Computed values

Q: What does DFT (r2SCAN) give for a neutral missing O atom in trigonal TiCdTeO₆ (space group P312, trigonal) (27-atom cell)?
A: The calculated widest gap near the Fermi level is 2.272 eV and the calculated gap between filled and empty levels is 2.272 eV.

In experiments on undoped Nb4Ba5O15 (P-3m1), the band gap is 3.91 eV (powder, diffuse reflectance onset).
Q: What does hybrid DFT (HSE06) give for Re at the Nb position (6-fold site) in trigonal Nb₄Ba₅O₁₅ (space group P3̄m1, trigonal) (1 in 4)?
A: The calculated widest gap near the Fermi level is 1.721 eV, the calculated gap between filled and empty levels is 0.000 eV, the net spin moment of the cell is 2 μB and the largest spin moment on one atom is 1.591 μB.

Q: What does vdW-DF-C09 give for arsenopyrite-type IrN₂?
A: The calculated widest gap near the Fermi level is 0.397 eV and the calculated gap between filled and empty levels is 0.397 eV.

Task: estimate the r2SCAN0 result for Ba2SrV2O8 (space group R-3m).
Answer: calculated widest gap near the Fermi level 6.530 eV and calculated gap between filled and empty levels 6.530 eV

Task: estimate the HSE12s result for kieserite-type H₂MnSeO₅ (remark: not the ground state).
Answer: calculated widest gap near the Fermi level 4.123 eV, calculated gap between filled and empty levels 4.123 eV and largest spin moment on one atom 4.648 μB

Task: estimate the hybrid DFT (HSE06) result for orthorhombic AlMnSi (space group Pnma, orthorhombic).
Answer: calculated widest gap near the Fermi level 1.973 eV and calculated gap between filled and empty levels 1.973 eV

Task: estimate the hybrid DFT (HSE06) result for a neutral missing Ga atom in monoclinic GaRbP (space group C2/m, monoclinic) (36-atom cell).
Answer: calculated widest gap near the Fermi level 0.683 eV and calculated gap between filled and empty levels 0.000 eV

Task: estimate the DFT (PBEsol) result for Ca2Ta2O7 (space group Fd-3m).
Answer: calculated widest gap near the Fermi level 2.355 eV and calculated gap between filled and empty levels 2.355 eV

Task: estimate the hybrid DFT (HSE06) result for a neutral Cr vacancy (site 4 of 4) in KCr3S5 (space group C2/m) (36-atom cell) (remark: not the ground state; doubtful).
Answer: calculated widest gap near the Fermi level 0.837 eV, calculated gap between filled and empty levels 0.280 eV and net spin moment of the cell 30 μB

Task: estimate the DD-RSH-CAM result for Cd substituting for Sc in ScSH (space group P-6m2) (1 in 8).
Answer: calculated widest gap near the Fermi level 1.548 eV and calculated gap between filled and empty levels 0.000 eV

Q: What does hybrid DFT (HSE06) give for Hf substituting for Zr in ZrMoO4 (space group I41/amd) (1 in 4)?
A: The calculated widest gap near the Fermi level is 2.970 eV, the calculated gap between filled and empty levels is 2.970 eV, the net spin moment of the cell is 8 μB and the largest spin moment on one atom is 1.454 μB.

Q: What does AM05+U give for rhombohedral AlCr₃Mn₂Se₈ (space group R3̄m, rhombohedral)?
A: The calculated widest gap near the Fermi level is 0.261 eV and the calculated gap between filled and empty levels is 0.261 eV.

Q: What does DD-PBE0 give for monoclinic TaCl₄ (space group C2/m, monoclinic)?
A: The calculated widest gap near the Fermi level is 2.898 eV and the calculated gap between filled and empty levels is 2.898 eV.

Experimentally, Mg0.25Zn0.75O (alloy, P63mc) has a band gap of 3.83 eV (film, optical absorption).
Q: What does r2SCAN0 give for tetragonal ordered Mg₀.₂₅Zn₀.₇₅O (space group I4/mmm, tetragonal)?
A: The calculated widest gap near the Fermi level is 4.360 eV and the calculated gap between filled and empty levels is 4.360 eV.

Q: What does optB86b-vdW give for S at the O position (3-fold site) in monoclinic PdTeO₃ (space group P2₁/m, monoclinic) (1 in 18)?
A: The calculated widest gap near the Fermi level is 0.694 eV and the calculated gap between filled and empty levels is 0.694 eV.

Experimentally, undoped TaLiO3 (R3c) has a band gap of 4.8 eV.
Task: estimate the r2SCAN0 result for Si at the O position in LiNbO3-type TaLiO₃ (1 in 24).
Answer: calculated widest gap near the Fermi level 3.091 eV and calculated gap between filled and empty levels 2.025 eV

Experiment gives undoped ScCuO2 (phase not stated) an optical gap of 3.3 eV.
Task: estimate the hybrid DFT (HSE06) result for Ta substituting for Sc in 2H-ScCuO2 (space group P63/mmc) (1 in 8).
Answer: calculated widest gap near the Fermi level 1.973 eV and calculated gap between filled and empty levels 1.973 eV

Task: estimate the DFT (r2SCAN) result for monoclinic Pb₆Se₅Te (space group C2/m, monoclinic).
Answer: calculated widest gap near the Fermi level 0.703 eV and calculated gap between filled and empty levels 0.703 eV

Q: What does hybrid DFT (HSE06) give for β-SeO₂ (space group Pmc2₁, orthorhombic)?
A: The calculated widest gap near the Fermi level is 5.227 eV and the calculated gap between filled and empty levels is 5.227 eV.

Q: What does DFT (r2SCAN) give for a neutral Pb antisite on the Br site (site 2 of 3) in rhombohedral SnPb₂Br₆ (space group R3̄m, rhombohedral) (36-atom cell)?
A: The calculated widest gap near the Fermi level is 0.834 eV and the calculated gap between filled and empty levels is 0.700 eV.

Task: estimate the hybrid DFT (HSE06) result for a neutral missing Hg atom in tetragonal Zn₂HgCdSe₄ (space group P4̄2m, tetragonal) (32-atom cell).
Answer: calculated widest gap near the Fermi level 1.520 eV and calculated gap between filled and empty levels 0.000 eV

Q: What does HSE12 give for Hg at the In position (site 1 of 2) in monoclinic In₂Sc₃Y₃N₈ (space group Pm, monoclinic) (1 in 4) (remark: doubtful: the moment doesn't fit the electron count, so bands are partly filled on this k-mesh)?
A: The calculated widest gap near the Fermi level is 1.392 eV, the calculated gap between filled and empty levels is 0.000 eV, the net spin moment of the cell is 0.500 μB and the largest spin moment on one atom is 0.075 μB.

Task: estimate the HISS result for monoclinic Ti₂FeKO₆ (space group C2/c, monoclinic) (remark: not the ground state).
Answer: calculated widest gap near the Fermi level 4.751 eV, calculated gap between filled and empty levels 4.751 eV and largest spin moment on one atom 4.025 μB

Q: What does LC-ωPBE give for AuCoO2 (space group P63/mmc)?
A: The calculated widest gap near the Fermi level is 5.766 eV and the calculated gap between filled and empty levels is 5.766 eV.